DFT results

According to HSE06, a Mo_{V} center in zircon ScVO₄ (remark: further charges may be stable) has a no-phonon line energy for hole trapping by the defect in charge state 0 of 3.90 eV, a relaxation energy for hole capture in charge state 0 of 1.21 eV, an average vibrational quantum for hole capture by a center of charge 0 of 83 meV, a lower bound to the Huang-Rhys S factor for hole capture at a centre in charge state 0 of 14.6, a classical hole capture barrier from the configuration coordinate diagram (initial charge 0) of 1.50 eV and a peak photon energy emitted if hole capture by the 0 charge state is radiative of 2.69 eV.
According to r2SCAN, tetragonal W₂Ir₃Zn in P4/mmm, No. 123 has a stiffness matrix element C11 of 599 GPa, a stiffness matrix element C12 of 123 GPa, a stiffness matrix element C13 of 207 GPa, a stiffness matrix element C33 of 414 GPa, a stiffness matrix element C44 of 186 GPa and a stiffness matrix element C66 of 114 GPa.
At the HSE06 level, tetragonal Sc₂N in I4₁/amd, No. 141 (remark: doubtful: it includes the strain energy of another functional's geometry) shows a relative energy vs. the P63mc polymorph of 13.83 meV atom⁻¹.
At the PBEsol+DMFT level, cubic Cu₆SnO₈ in Fm3̄m, No. 225 shows a maximum long-time d-shell magnetic moment in the paramagnetic phase of 0.812 μ_B and a largest instantaneous d-shell magnetic moment of 0.927 μ_B.
At the PBEsol level, monoclinic Cu₂ZnSnS₂Se₂ in C2, No. 5 shows a formation energy from the elements of -0.43 eV atom⁻¹.
At the r2SCAN level, orthorhombic Ca₂Au₃In₄ in Pnma, No. 62 shows a shortest Au–In bond length of 2.74 Å and a shortest Ca–Au bond length of 3.01 Å.
According to r2SCAN, monoclinic Ta₂NbSe₄ in C2/m, No. 12 has an absolute local spin moment on Nb including SOC of 1.11 μ_B.
According to HSE06, TlInSe in C2/m has a calculated band gap of 0.00 eV.
At the r²SCAN shifted to the HSE06 gap level, rhombohedral Na₈CeSi₆O₁₈ in R3̄m, No. 166 shows a long-wavelength index of refraction of 1.59, a high-frequency dielectric constant of 2.53, a refractive index at a wavelength of 589 nm of 1.61, a long-wavelength Δn of 0.007, a Δn at 589 nm of 0.005 and a constringence of 42.
At the r2SCAN level, rhombohedral NiGaV₃Se₈ in R3m, No. 160 shows a bulk modulus K of 59 GPa.
According to r²SCAN with HSE06 band edges, cubic HfS₂ in Fd3̄m, No. 227 has a p-type Fermi-level pinning energy relative to the valence band maximum of 0.53 eV and an n-type doping limit (E_CBM − E_F) of -1.21 eV.
At the r²SCAN with HSE06 band edges level, interstitial F in BiB2O4F in P32 (in the growth that favours it most) shows a defect formation enthalpy with the Fermi energy at midgap of 1.37 eV.
At the r2SCAN level, SrZn2Ga5 in Immm shows a modulus of rigidity (G) of 31.7 GPa, an E of 80.9 GPa, a transverse contraction ratio of 0.28, a density of 6.07 g/cm³, a bulk modulus of 58.5 GPa and a universal anisotropy index A^U of 0.31.
At the PBEsol level, Mn5Ni in Amm2 shows a mean atomic volume of 10.3 A^3/atom.
According to r2SCAN, InGa2AlN2As2 in Pm has a wavenumber of the lowest-lying optical phonon at the Brillouin zone centre (negative if imaginary) of 56.13 cm^-1.
According to PET-OMat-S (machine-learned potential), cubic IrO₂ in Pa3̄, No. 205 ((001) plane strained biaxially by +1.5%) has a mean atomic volume of 10.2 A^3/atom. In the lab, unstrained IrO2 (P42/mnm) shows a volume of 10.68 Å³/atom (diffraction).